When CNNbZr (P4mm, tetragonal) (-3% biaxial strain in the (001) plane) is calculated with GGA-PBE, the mean atomic volume is 11.2 A^3/atom. We ran r²SCAN+rVV10 on F$_{3}$Ni$_{5}$O$_{9}$V$_{2}$ (P1, triclinic) (remark: the magnetic order is undecided) and found that its net spin moment is 0.16 Bohr magnetons per atom. When CaI$_{2}$ (Fd$\bar{3}$m, cubic) is calculated with DD-r²SCANH with spin-orbit coupling, the calculated energy band gap is 5.48 eV. Experimentally, CaI2 (P-3m1) has a band gap of 6.0 eV. We ran r²SCAN on LiMgSb$_{2}$Y (P3m1, trigonal) and found that its ε$_{s}$ is 19.7. We ran LDA on Rb2Na (P-3m1) and found that its D(E) averaged from about 0.4 eV below to about 0.4 eV above E$_{F}$ is 0.707 states/eV per atom. We ran HSE06 on F$_{2}$O$_{2}$Rb$_{2}$Sn (I4/mmm, tetragonal) and found that its calculated E$_{g}$ (direct) is 3.77 eV. When CrS$_{3}$Sc (P6$_{3}$22, hexagonal) is calculated with HSE06+D3, the calculated energy band gap is 1.95 eV. We ran GGA-PBEsol on RuIr (R-3m) and found that its D(E) averaged from about 0.2 eV below to about 0.2 eV above E$_{F}$ is 0.887 states/eV per atom and its mean magnitude of the group velocity on the Fermi surface is 7.055 10⁵ m/s. When CrMgO$_{4}$V (P4$_{1}$22, tetragonal) is calculated with r²SCAN+U, the largest local moment is 2.42 μB, the magnetisation μ$_{0M}$ is 0.16 T and the energy advantage of parallel spin alignment over the best alternative arrangement is -33 meV per magnetic atom. When ordered Ga$_{0.75}$Al$_{0.25}$ (Pmn2$_{1}$, orthorhombic) is calculated with r²SCAN, the density is 5.08 g cm⁻³, the E$_{hull}$ (compound itself excluded from the hull) is 25 meV per atom, the cohesion energy is 3.00 eV/atom and the DOS(E$_{F}$) is 0.12 per eV per atom. When hexagonal Li$_{3}$Sb is calculated with Boltzmann equation in r²SCAN, the BTE-calculated mean phonon thermal conductivity κ$_{ph}$ at room temperature using the r²SCAN functional is 2.86 W/(m K). Experiment gives Li3Sb (Fm-3m) a thermal conductivity of 2 W/(m K) (polycrystal, 98% dense, 300 K, less the electrons' part, laser flash with Dulong-Petit heat capacity). When rock-salt InP (Fm-3m) is calculated with PW91, the D(E) averaged from about 0.2 eV below to about 0.2 eV above E$_{F}$ is 0.526 states/eV per atom. When alpha-AlF3 (R-3c) (-3% biaxial strain in the (0001) plane) is calculated with GGA-PBEsol, the energy relative to the unstrained structure is 5.218 meV per atom and the mean in-plane stress σ$_{∥}$ (positive = tensile) is -1.788 GPa. We ran HSE06 on AuI$_{2}$Na (R$\bar{3}$m, rhombohedral) and found that its mean atomic volume is 43.9 A^3/atom. When BaHF (Pnma) is calculated with HSE06, the calculated E$_{g}$ (direct) is 5.18 eV. We ran GW (G0W0 from PBEsol) on O3-NaO$_{2}$Sc and found that its calculated smallest valence-to-conduction band gap at the same k-point is 7.011 eV. When N$_{5}$Nb$_{4}$Y (R$\bar{3}$m, rhombohedral) is calculated with r²SCAN, the density is 7.80 g cm⁻³, the E$_{hull}$ (compound itself excluded from the hull) is 50 meV per atom, the cohesion energy is 6.79 eV/atom and the DOS(E$_{F}$) is 0.09 per eV per atom. We ran HSE06 on beta-AlLiO$_{2}$ and found that its calculated energy band gap is 6.89 eV. We ran mBJ on N substituting for O (6-fold site) in Sr2ZrSnO6 (I4/m) (8.33% N) (remark: doubtful: the cell's symmetry or starting geometry may have kept it from a lower structure) and found that its calculated energy separation between the highest filled and lowest empty states is 0.000 eV. We ran rev-vdW-DF2 on bulk Janus 2H-MoSSe (-1% biaxial strain in the (0001) plane) and found that its energy relative to the unstrained structure is 3.137 meV per atom and its mean in-plane stress σ$_{∥}$ (positive = tensile) is -2.511 GPa. When CdPbSe$_{2}$ (P$\bar{4}$m2, tetragonal) is calculated with GGA-PBE, the electron effective mass m* is 0.30 m0. When 3R-MoS$_{2}$ (R3m, rhombohedral) is calculated with PET-OMAD-S (machine-learned potential) (remark: doubtful: it includes the strain energy of another functional's geometry), the heat of formation is -0.98 eV/atom. In the lab, MoS2 (P63/mmc) shows a formation enthalpy of -65.8 kcal/mol (298 K). When CaGa$_{2}$S$_{4}$ (I$\bar{4}$, tetragonal) is calculated with r²SCAN, the density is 3.14 g cm⁻³ and the cohesion energy is 4.07 eV/atom. When SrBi5 (P4/mmm) is calculated with r²SCAN, the mean atomic volume is 33.4 A^3/atom. We ran GGA-PBEsol on MoNbSi$_{6}$Ta (P2, monoclinic) (+2% uniaxial strain along [001], other dimensions held) and found that its D(E) averaged from about 0.2 eV below to about 0.2 eV above E$_{F}$ is 0.304 states/eV per atom, its energy relative to the unstrained structure is 6.062 meV per atom and its uniaxial stress (tension positive) is 6.992 GPa. When BaCl$_{4}$Tl$_{2}$ (I4/mmm, tetragonal) is calculated with GGA-PBEsol, the mean atomic volume is 29.2 A^3/atom. When a 2D slab of HfSSe (P3m1, trigonal) (2 layers) is calculated with PBE+D3(BJ), the cleavage energy is 0.43 J m-2. We ran GGA-PBEsol on B3 OZn and found that its cell length a is 4.559 angstrom, its density is 5.706 g cm⁻³, its mean nearest-neighbour distance is 1.974 angstrom, its distance from zinc to the closest atom in its first coordination shell is 1.974 angstrom and its d$_{max}$ from Zn to its first coordination shell is 1.974 angstrom. In the lab, it shows a = 4.47 Å (zinc-blende). In the lab, OZn (phase not stated) shows a density of 5.68 g/cm³ (single crystal, hexagonal, class 6mm). We ran LDA on a sheet of BN (P-6m2) (2 layers) and found that its cleavage energy is 0.16 J m-2. When ScTaC2 (P4/mmm) is calculated with r²SCAN, the net spin moment is 0.00 Bohr magnetons per atom. We ran PET-MAD-S 1.6+D3(BJ) (machine-learned potential) on AlBNP (P3m1, trigonal) (-1% uniaxial strain along [1-100]) and found that its lowest optical-branch frequency at the BZ center (negative for an imaginary mode) is 196.5 cm^-1. We ran r²SCAN on TbNiAl<sub>4</sub>Ge<sub>2</sub> (R-3m, No. 166) (remark: 4f moments left out) and found that its net spin moment is 0.00 Bohr magnetons per atom.